DFT results

Q: What does HSE06 with spin–orbit coupling give for the interface of In0.375Ga0.625As0.25P0.75 with AlAs, pseudomorphic on GaAs(001)?
A: The conduction-band offset (AlAs minus In0.375Ga0.625As0.25P0.75) is 0.022 eV, the valence-band offset (In0.375Ga0.625As0.25P0.75 minus AlAs) is 0.252 eV, the calculated energy gap of In0.375Ga0.625As0.25P0.75 is 1.698 eV and the calculated energy gap of AlAs is 1.971 eV.

Task: estimate the DFT-HSE06 result for ZrVPt4Ga2 (space group P-6m2) (1 + 1 superlattice).
Answer: calculated E_gap 0.00 eV

Task: estimate the PBEsol+DMFT result for cubic RuBa2LiO6 (space group Fm-3m).
Answer: calculated E_gap 0.00 eV

Task: estimate the r2SCAN with HSE06 band edges result for the point defect C(O) in Rh2O3(II) (Wyckoff position 4c at (0, 0.55, 0.25)) (remark: further charges may be stable).
Answer: transition level ε(0/-1) measured from the VBM 1.47 eV, transition level ε(0/-1) measured down from the CBM 1.07 eV, transition level ε(-1/-2) measured from the VBM 1.67 eV and transition level ε(-1/-2) measured down from the CBM 0.88 eV

Task: estimate the r2SCAN with HSE06 band edges result for the point defect Cu(Mg) in orthorhombic MgSe2O5 (space group Pbcn) (at the defect's most favorable μ limit) (remark: further charges may be stable).
Answer: ΔEf(q = +1) with the Fermi energy at the VBM -0.26 eV, ΔEf(q = 0) with the Fermi energy at the VBM 0.40 eV and ΔEf(q = -1) with the Fermi energy at the VBM 3.12 eV

Task: estimate the vdW-DF2 result for tetragonal Fe2As (space group P4/nmm).
Answer: longitudinal wave velocity vl 3.86 km s⁻¹, transverse sound velocity 1.81 km s⁻¹ and Debye temperature TD 241 K
Experiment gives it a Debye temperature of 296 K (polycrystal, calorimetric, low-temperature specific heat).

Q: What does DFT-r2SCAN give for tetragonal InWTi2 (space group P4/mmm) (partner: Zn(0001), face: (1 1 0))?
A: The adhesion work on the Zn(0001) surface (r2SCAN meta-GGA) is 2.16 J m⁻², the adhesion-to-cohesion ratio for contact with zinc (0001) at the r²SCAN level is 2.78 and the r2SCAN interface energy with Zn(0001) is 0.35 J m⁻².

Task: estimate the r2SCAN with the gap of VASP's r2SCAN, with independent particles result for monoclinic ScGdNaKS4 (space group P2/m) (gap: own, wavelength: 193, period: 100, width: 30, height: 150).
Answer: thin-film refractive index (n) at λ = 193 nm 2.03 and imaginary part of the film's refractive index at 193 nm 1.28

Q: What does DFT-r2SCAN give for monoclinic Al3InZn (space group Cm)?
A: The lowest zone-center optical phonon frequency (negative if imaginary) is 60.25 1/cm.

Q: What does DFT-r2SCAN give for tetragonal InZn3Pd4La2 (space group P-4m2)?
A: The ρλ product along the least favorable axis is 22.0 ×10⁻¹⁶ Ω m².

Q: What does DFT-r2SCAN give for monoclinic Zn2MgGe3As6 (space group C2)?
A: The lowest zone-center optical phonon frequency (negative if imaginary) is 72.02 1/cm.

Task: estimate the DFT-r2SCAN result for a neutral Pd vacancy (6-fold site) in Pd5Se8 (space group I-4m2) (26-atom cell).
Answer: density of electronic states g(E) within roughly 0.4 eV on either side of the Fermi level 0.463 states/eV per atom

Q: What does DFT-PBEsol give for the point defect W(Ag) in chalcopyrite AlAgTe2 (substituted fraction x = 1/8) (remark: doubtful: a missing or small moment may come from starting with too little spin, or none)?
A: The total magnetic moment per cell is 0.991 μB and the largest local magnetic moment (spin contribution) is 0.418 μB.

Task: estimate the DFT-r2SCAN result for tetragonal Ga5CoTa (space group P4/mmm).
Answer: DOS at the Fermi level (SOC included) 0.36 per eV per atom

Task: estimate the r2SCAN+rVV10 result for glassy Ge25Te40Se35 (remark: a learned potential made the glass).
Answer: density d 4.87 g/cm^3

Q: What does r2SCAN+rVV10 give for Tl2PbUSe4 (space group P2/m)?
A: The ⟨q_Bader⟩(Tl) is 0.56 e, the ⟨q_Bader⟩(Pb) is 0.94 e, the ⟨q_Bader⟩(U) is 1.95 e and the ⟨q_Bader⟩(Se) is -1.00 e.

Q: What does DFT-r2SCAN give for tetragonal Ga4YLa3 (space group P4/mmm)?
A: The lightness in the CIE L*a*b* color space is 83, the a* coordinate in CIELAB color space is -2, the b* is 0.00 and the CIELAB chroma is 2.

Task: estimate the r2SCAN+U result for tetragonal Fe2ZnF6 (space group P4_2/mnm).
Answer: upper limit of the phonon spectrum 525 1/cm, highest zone-centre LO frequency 524 1/cm, ⟨ωph⟩ 258 1/cm, Debye temperature θD from the average phonon frequency 494 K, largest phonon DOS gap 0 1/cm and zero-point energy correction 47.9 meV per atom

Task: estimate the DFT-r2SCAN result for the (001) surface of NiTi2O5 (space group Cmcm) (14.8 Å film).
Answer: E_vac − E_CBM 3.42 eV

Q: What does DFT-r2SCAN give for trigonal InAu6Sr2 (space group P-3m1)?
A: The Sr 4d partial density of states at the Fermi level per eV per Sr atom is 0.34, the Au 5d partial density of states at the Fermi level per eV per Au atom is 0.065, the In 5s partial density of states at the Fermi level per eV per In atom is 0.10 and the In 5p partial density of states at the Fermi level per eV per In atom is 0.42.

Q: What does DFT-r2SCAN give for tetragonal PaBiO4 (space group I4_1/amd)?
A: The shortest Pa–O distance is 2.31 Å and the shortest Bi–O distance is 2.43 Å.

Task: estimate the DFT-r2SCAN result for trigonal GaBaGeH (space group P3m1) (for T = 300 K).
Answer: κph 7.2 W m-1 K-1, lattice thermal conductivity κ_pure of isotopically pure material 7.5 W m-1 K-1, phonon thermal conductivity κph in grains of size 100 nm 5.1 W m-1 K-1, phonon thermal diffusivity Dph 4.8 mm²/s, volumetric heat capacity at constant volume 1.51 MJ/(m³ K) and anharmonic phonon linewidth as a percentage of phonon frequency (weighted by heat capacity) 0.83

Task: estimate the DFT-r2SCAN result for cubic Pd3TlO4 (space group Fm-3m) (for T = 300 K).
Answer: third-order anharmonic force in classically sampled thermal configurations as a percent of the harmonic force 14, percentage contribution of four-phonon processes to the scattering of heat-carrying phonons 14 and percentage of lattice thermal conductivity from wave-like tunnelling 2

Task: estimate the r2SCAN+U result for trigonal VZnSrF6 (space group P312).
Answer: net magnetization 0.33 μ_B/atom